With r2SCAN, we obtain for Pb2Rh2O7 (space group Fd-3m) a calculated Eg^dir (with SOC) of 0.75 eV.
Calculations on FeHCl4 (space group P21/m) with r2SCAN+U+rVV10 yield an electron effective mass m* of 34.00 m₀.
Calculations on Ra3TiS5 (space group I4/mcm) with r2SCAN+rVV10 shifted to the HSE06 gap yield a calculated excess of the optical onset over the energy gap of 0.34 eV, a photon energy hν at the 10 per micron onset of direct absorption of 2.98 eV, an α_dir(589 nm) of 0.00 per μm and a theoretical maximum power conversion efficiency of a 0.5 μm thick solar cell from direct absorption of 8.2 %.
Measurements on CuAlS2 (I-42d) find a bulk modulus of 99 GPa (300 K, X-ray diffraction under pressure). Calculations on chalcopyrite CuAlS2 (space group I-42d) with rev-vdW-DF2 yield a bulk elastic modulus of 84 GPa.
With r2SCAN+rVV10, we obtain for CsLiTiCl6 (space group P312) an average QTAIM charge of Cs of 0.90 e, an average QTAIM charge of Li of 0.91 e, an average QTAIM charge of Ti of 2.13 e and an average QTAIM charge of Cl of -0.66 e.
Calculations on Ba2Ag2HfSe4S (space group Cm) with PBEsol yield a mean Hf-site bond distance (CN = 6) of 2.649 angstrom.
With HSE06 + SOC, we obtain for holes in Bi2MgO6 (space group P42/mnm) a Seebeck coefficient (1e+18 cm⁻³ doping, 600 K) of 651 μV/K, a Seebeck coefficient (1e+19 cm⁻³ doping, 600 K) of 453 μV/K, a Seebeck coefficient (1e+20 cm⁻³ doping, 600 K) of 260 μV/K and a Seebeck coefficient (1e+21 cm⁻³ doping, 600 K) of 104 μV/K.
With r2SCAN, we obtain for a (118)-oriented surface of TiAl3 (titanium trialuminide) (space group I4/mmm) a workfunction of 4.28 eV.